DFT results

r2SCAN run on In2GaP2Sb (#119) finished: lowest optical phonon at the zone centre (negative if imaginary) = 42.78 cm⁻¹, mean lattice thermal conductivity at 300 K = 12.14 W/(m K), lattice thermal conductivity across the c axis at 300 K = 14.12 W/(m K), mean lattice thermal conductivity at 300 K with a single isotope of each element = 12.25 W/(m K)
r2SCAN run on ceria (CeO2) (remark: without LO-TO splitting) finished: highest zone-center phonon frequency = 435 cm⁻¹ [measured: highest zone-centre phonon 464 cm⁻¹ (cubic fluorite, ceramic, 300 K, Raman scattering)]
r2SCAN run on Sr2Zn2In (C2/c) finished: states at the Fermi level = 0.43 per eV per atom
r²SCAN+rVV10 run on RbPaSe2S (#123) finished: distance to the next valence band = 0.10 eV
r2SCAN run on MoN2 (P-6m2), -3% biaxial strain in the (0001) plane, other dimensions held finished: mean distance to the nearest neighbour = 1.602 Å, shortest distance from Mo to its first shell of neighbours = 2.055 Å, longest distance from Mo to its first shell of neighbours = 2.055 Å
HSE06+D3(BJ) run on ZrOTe (#186) (remark: doubtful: it includes the strain energy of another functional's geometry) finished: formation energy = -2.13 eV per atom
r2SCAN run on VCo3Al2 (#123) finished: lattice constant a = 2.845 Å, lattice constant c = 8.620 Å, density = 6.705 g/cm³, mean distance to the nearest neighbour = 2.452 Å, mean distance from V to its 8 nearest neighbours = 2.444 Å
r2SCAN run on Y4Mg3Zn (#229) finished: volume = 26.3 Å³ per atom
r²SCAN+U+rVV10 run on Tl3CdMn2Cl9 (P-3m1) finished: mean spins with what they induce (Mn) = 5 μB
PBEsol run on WC-type zirconium monotelluride, biaxially strained by +2.4% in the (10-10) plane, cell otherwise fixed finished: density of states within about 0.2 eV of the Fermi level = 0.148 states/eV per atom, energy relative to the unstrained cell = 20.75 meV/atom, mean in-plane stress, positive in tension = 5.649 GPa, mean Fermi velocity = 2.551 10⁵ m/s
r2SCAN run on B27-titanium monoboride finished: plasma energy (a) = 3.4 eV, plasma energy (b) = 5.9 eV, plasma energy (c) = 3.7 eV
r2SCAN run on silica (#12), (130)-oriented surface, outermost layer O, subsurface Si, from the bulk band edges finished: surface ionization energy = 8.56 eV [measured: SiO2 (amorphous): surface ionisation energy 9.4 eV]
r2SCAN run on TlNp(SO4)2 (C2/m) finished: energy above hull = 0.0 meV/atom, cohesive energy = 4.86 eV/atom, density = 5.46 g/cm³, formation energy with spin-orbit coupling = -1.898 eV/atom
r2SCAN run on NdGa2Al2 (#139) (remark: metallic, and in good metals electrons carry most of the heat) finished: bulk over shear modulus = 2.63, longitudinal sound speed = 4.65 km/s, transverse sound speed = 2.34 km/s, mean sound speed = 2.62 km/s, Debye temperature = 289 K, minimum lattice thermal conductivity = 0.71 W/(m K)
r²SCAN with HSE06 band edges run on Sr2Bi2O5 (P21/m), O vacancy, site 4f at 0.17 0.51 0.41, in the growth that favours it most (remark: further charges may be stable) finished: formation energy with Fermi level at valence band top (charge +2) = -2.18 eV, formation energy with Fermi level at valence band top (charge +1) = -0.69 eV, formation energy with Fermi level at valence band top (charge 0) = 1.20 eV
r²SCAN + SOC run on BiIn3S4 (Cc), electrons (remark: The undoped crystal's own electrons and holes change the coefficient by 10 μV/K or more up to 10¹⁸ per cm³ at 900 K, and the second set's often at heavier doping and lower temperature too. Those values hang on the gap, and on giving electrons and holes the same relaxation time. r2SCAN usually makes a gap too narrow. HSE06 gives these bands a gap of 1.05 eV) finished: Seebeck coefficient at 600 K (doping 1e+18 per cm³) = -429 μV/K, Seebeck coefficient at 600 K (doping 1e+19 per cm³) = -237 μV/K, Seebeck coefficient at 600 K (doping 1e+20 per cm³) = -88 μV/K